| formula | symmetry | system | theory | remark | result | observed |
|---|---|---|---|---|---|---|
| tetragonal Ca6MoO8 | No. 139 | (001) surface, outermost layer O, subsurface Ca4O2, from the bulk band edges | HSE06 | - | surface ionisation energy 2.97 eV | - |
| CsCl-type AsU | - | - | r2SCAN | - | ΔE_f -0.94 eV atom⁻¹ | AsU (Fm-3m): formation enthalpy -234.3 kJ/mol (298.15 K, National Bureau of Standards selected thermochemical value) |
| tetragonal Co5Fe2Ir | No. 139 | - | r2SCAN | - | iron electric field gradient (V_zz) 1.08 ×10²¹ V/m²; EFG asymmetry parameter η at the Fe site 0.00 | - |
| orthorhombic HfO8SiTi2 | No. 35 | under 3 GPa pressure | PBEsol | - | minimum optical phonon frequency ω_min at the Γ point (imaginary modes negative) -144.1 cm^-1 | - |
| orthorhombic RhTiZr | No. 74 | - | r2SCAN | - | compression modulus 162 GPa | - |
| rhombohedral Ca3Rh6SrZn2 | No. 160 | - | r2SCAN | - | volume 18.0 Å^3/atom | - |
| hexagonal Ni3Zn4 | No. 176 | Al dopant on a Zn site (Al_Zn) (next to 9 Ni and 3 Zn), 1 of 16 replaced | HSE06 | - | DOS within ~0.4 eV of E_F 0.306 states/eV per atom | - |
| orthorhombic Cs2F8U | No. 44 | - | r2SCAN | - | energy separation ΔE to the next valence band 0.00 eV | - |
| rhombohedral K2O12Te3V | No. 166 | - | r2SCAN | - | VB1–VB2 splitting in the spin channel of the VBM 1.62 eV | - |
| monoclinic Ge4Li8Mn3O15 | No. 8 | - | r2SCAN+U | the magnetic order is undecided | total magnetic moment per atom 0.17 μ_B/atom | - |
| hexagonal BiCaCu | No. 186 | (10-10) surface, 8.0 Å thick | HSE06 | - | surface ionisation energy 4.25 eV | - |
| orthorhombic Ga3La2Si | No. 25 | - | r2SCAN | - | bare Drude plasma energy 3.50 eV; minimum unscreened plasma energy over polarizations 3.09 eV; first (lowest) plasmon energy 13.55 eV; Q_LSP (−ε′/ε″) at 633 nm 0.15; solar absorptivity of the opaque material 49 %; visible transmittance T_vis at a film thickness of 10 nm 31 % | - |
| tetragonal Fe4Ge2Yb | No. 136 | (100) surface, 10.6 Å thick | HSE03 | doubtful | WF 4.42 eV | - |
| monoclinic FeO | No. 15 | T = 600 K | r2SCAN+U | - | lattice thermal conductivity along the a axis 4.5 W/mK; κ_L along b 5.0 W/mK; phonon thermal conductivity parallel to c 4.0 W/mK | - |
| trigonal N8O6P6Sr3 | No. 147 | S dopant on a N site (S_N), 6g (0.03, 0.33, 0.39) | r2SCAN with HSE06 band edges | further charges may be stable | trap level E_t − E_v (+/-) 3.68 eV; trap depth E_c − E_t (+/-) 2.33 eV; trap level E_t − E_v (-/2-) 4.01 eV; trap depth E_c − E_t (-/2-) 2.00 eV; trap level E_t − E_v (2-/3-) 5.06 eV; trap depth E_c − E_t (2-/3-) 0.95 eV | - |
| triclinic AlCl4 | No. 2 | - | r2SCAN+rVV10 shifted to the HSE06 gap | - | index of refraction at 589 nm for light polarized 39° from the c-axis 1.63; n (λ = 589 nm, E at 40° to b) 1.64; refractive index at 589 nm in a direction 34° from the a axis 1.85 | - |
| trigonal O6RhTeY | No. 163 | T = 600 K | r2SCAN | - | lattice thermal conductivity along the a axis 7.5 W/mK; κ_L along b 7.5 W/mK; phonon thermal conductivity parallel to c 4.6 W/mK | - |
| tetragonal CuLaSiTe4 | No. 125 | - | r2SCAN+rVV10 | - | mass per unit volume 5.83 g/cm^3; formation energy with respect to competing phases 60 meV/atom; E_coh per atom 4.02 eV atom⁻¹ | - |
| cubic AlAs(110) grown on tetragonal ZnSnP2(110), coincidence cell 4 | - | - | HSE06 | this method missed its lab check | valence band discontinuity ΔE_v (positive if higher in AlAs) -0.17 eV; conduction band discontinuity ΔE_c (positive if higher in AlAs) 0.09 eV | - |
| LiTaO3 | R3c | W migration by the interstitial mechanism, rhombohedral, charge +6 | r2SCAN | In r2SCAN a form with the displaced host atom further from the guest, or the host further rearranged, lies up to 0.2 eV below the lowest compact form; In r2SCAN the search met a form with two or more host atoms on other elements' sites, 3.4 eV under the path's top; The lowest form's or the saddle's largest moves, in the smaller cell and then in HSE06, add up to over 0.8 Å, so HSE06's value is less sure | energy barrier for three-dimensional migration 4.52 eV | - |
| Li5Ni3Sn2O10 | P-1 | 119Sn Mössbauer spectrum | r2SCAN | - | chemical isomer shift of tin relative to SnO2 or CaSnO3 0.26 mm/s; ΔE_Q(Sn) 0.52 mm/s; tin electric field gradient (V_zz) -5.47 ×10²¹ V/m²; EFG asymmetry parameter η at the Sn site 0.95 | - |
| rhombohedral AuPSn2 | No. 160 | - | r2SCAN | - | ΔE_f 0.02 eV atom⁻¹ | - |
| C4H2OS4 | P21/c | - | r2SCAN+rVV10 | - | C–H nearest-neighbor distance 1.09 angstrom; C–O nearest-neighbor distance 1.21 angstrom; nearest-neighbour spacing d(C–C) 1.35 angstrom; C–S nearest-neighbor distance 1.73 angstrom | - |
| monoclinic CHfZr2 | No. 8 | NSP calculation | r2SCAN | - | mass per unit volume 8.36 g/cm^3; E_coh per atom 6.88 eV atom⁻¹; total DOS at the Fermi energy 0.453 per eV per atom | - |